formula; space group; case; experiment; theory; remark; result
ordered RuSn0.5Si0.5; No. 123; -; -; DFT-r2SCAN; -; "absorptive part of the interband relative permittivity at 0.5 eV 44; absorptive part of the interband relative permittivity at 0.75 eV 19; absorptive part of the interband relative permittivity at 1 eV 15; absorptive part of the interband relative permittivity at 1.25 eV 17; absorptive part of the interband relative permittivity at 1.5 eV 16; absorptive part of the interband relative permittivity at 2 eV 19"
ScCrBC; No. 186; -; -; DFT-r2SCAN; -; net magnetic moment μ 0.0 μ_B/atom
CaMn(BO3)2; No. 148; -; -; DFT-HSE06; -; "optical dielectric constant 4.01; refr. index 2.00; Δn 0.310; reflectance in the transparent region below the gap 0.112; α_e 12.0 Å³ per formula unit"
C2H6Se6; No. 14; -1.5% uniaxial strain along [010], other dimensions held; -; PET-OMAD-S+D3(BJ) (machine-learned potential); doubtful: it relaxed to a cell whose proportions differ from the given one's by over 8%; "strain energy 0.330 meV per atom; σ_uniaxial (tensile > 0) -0.461 GPa"
PuB4; P4/mbm; -; -; DFT-r2SCAN; -; "absorptive part of the interband relative permittivity at 3 eV 10; absorptive part of the interband relative permittivity at 5 eV 8.9"
Sc4TiVNi6; No. 12; at 5 GPa; -; DFT-PBEsol; -; lowest Γ-point phonon frequency excluding acoustic modes (imaginary reported as negative) 34.71 cm-1
NdCo2B2; No. 14; -; -; DFT-r2SCAN; -; total moment (4f moments not included) 0.00 μB per formula unit
Y3Mg2Ir2PtZn; No. 38; -; -; DFT-r2SCAN; -; "V_zz(Mg) -0.75 ×10²¹ V/m²; EFG asymmetry parameter η at the Mg site 0.32; Mg NQCC (absolute value) 3.61 MHz; highest pure quadrupole resonance frequency of magnesium 1.06 MHz; V_zz(Zn) -1.97 ×10²¹ V/m²; EFG asymmetry parameter η at the Zn site 0.11"
TaP4; No. 15; -; -; DFT-r2SCAN; -; "plasma energy 3.69 eV; rms electron group velocity at E_F 5.20 ×10⁵ m/s; ρ_0 × λ 20.0 ×10⁻¹⁶ Ω m²; smallest intraband plasma frequency 3.15 eV; largest intraband plasma frequency 4.02 eV; figure of merit ρλ along the optimal transport axis 17.3 ×10⁻¹⁶ Ω m²"
3C-silicon carbide; No. 216; Cr_Si; -; r2SCAN, against HSE06's band edges; -; "donor transition level below the conduction band minimum 1.64 eV; energy separation between the deepest defect level and the nearest band edge 0.59 eV; photon energy ħω_max at the maximum of the defect emission band 1.30 eV"
Ti9Se2; No. 55; -; -; DFT-r2SCAN; -; "11 component of the elastic stiffness tensor in Voigt notation 163 GPa; 12 component of the elastic stiffness tensor in Voigt notation 66.2 GPa; 13 component of the elastic stiffness tensor in Voigt notation 95.7 GPa; 22 component of the elastic stiffness tensor in Voigt notation 201 GPa; 23 component of the elastic stiffness tensor in Voigt notation 96.8 GPa; 33 component of the elastic stiffness tensor in Voigt notation 178 GPa"
CsAg2CuS2; C2/m; -; -; r2SCAN+rVV10 shifted to the HSE06 gap; -; "threshold energy for direct absorption of 1 per micrometer 3.16 eV; calculated absorption onset relative to the band gap 0.52 eV; threshold energy for direct absorption of 10 per micrometer 3.35 eV; 589 nm absorption coefficient due to k-conserving transitions 0.00 per μm; limiting efficiency of a 0.5-micrometre-thick solar cell based on the direct absorption spectrum 2.4 %"
BaAs3; No. 12; +2% uniaxial strain along [001]; -; DFT (LDA); -; density of electronic states g(E) within roughly 0.2 eV on either side of the Fermi level 0.134 states/eV per atom
amorphous InGaZnO4; -; In vacancy; -; DFT-HSE06; "this method missed its lab check; a learned potential made the glass; often inside a band"; σ[ε_vert(-2→-3) − E_VBM] over sites 0.18 eV
Y6Ni13Al4; No. 229; -; -; DFT-r2SCAN; -; "absorptive part of the interband relative permittivity at 0.5 eV 82; absorptive part of the interband relative permittivity at 0.75 eV 55; absorptive part of the interband relative permittivity at 1 eV 46; absorptive part of the interband relative permittivity at 1.25 eV 25; absorptive part of the interband relative permittivity at 1.5 eV 30; absorptive part of the interband relative permittivity at 2 eV 22"
selenium oxydifluoride (SeOF2); No. 11; -; SeOF2 (Pca21): volume 16.44 Å³/atom (diffraction); PBEsol+D3; doubtful: it relaxed to a cell whose proportions differ from the given one's by over 8%; mean atomic volume 13 Å^3/atom
scandium sesquisulfide (Sc2S3); No. 148; -; -; DFT-r2SCAN; -; "lowest Γ-point phonon frequency excluding acoustic modes (imaginary reported as negative) 131.4 cm-1; directionally averaged lattice thermal conductivity κ_L at 300 K 5.879 W/(m K); κ_L perpendicular to c at 300 K 6.583 W/(m K); lattice thermal conductivity κ_L along c at 300 K 4.472 W/(m K); isotopically pure lattice thermal conductivity κ_pure at 300 K, averaged over x, y and z 5.896 W/(m K)"
B20 RuGe; P213; -; -; HSE06 + spin-orbit coupling; -; "carrier concentration n = p in the undoped material at 300 K 1.4e+16 cm^-3; carrier concentration n = p in the undoped material at 600 K 6e+18 cm^-3; carrier concentration n = p in the undoped material at 900 K 5.4e+19 cm^-3"
Na6ZrO5; No. 107; -; -; DFT-r2SCAN; -; "number of electrons in occupied 4d states per Zr atom 1.9; occupied Zr 4d band center relative to the valence band maximum -2.40 eV; number of electrons in occupied 2p states per O atom 5.2; occupied O 2p band center relative to the valence band maximum -1.42 eV"
TiNb3Al2C2; No. 156; -; -; DFT-r2SCAN; -; "ε′(633 nm) 4.3; imaginary permittivity ε″ at 633 nm 16"
W2GaC; No. 194; -; -; DFT-HSE06; -; lowest Γ-point phonon frequency excluding acoustic modes (imaginary reported as negative) 60.51 cm-1
NaAgPbSe2; No. 13; -; -; BEEF-vdW; doubtful: it includes the strain energy of another functional's geometry; enthalpy of formation -0.6 eV per atom
CaMgOS; No. 29; (010) facet, CaS termination above MgO, from the bulk band edges; -; DFT-HSE06; -; E_vac − E_CBM 1.6 eV
Cs6Au2BrCl3; C2/m; -; -; r2SCAN+rVV10 shifted to the HSE06 gap; -; "zero-frequency electronic refractive index 1.78; optical dielectric constant 3.17; n(589 nm) 1.85; Δn(λ → ∞) 0.003; birefringence value (Δn) at λ = 589 nm 0.010; constringence 15"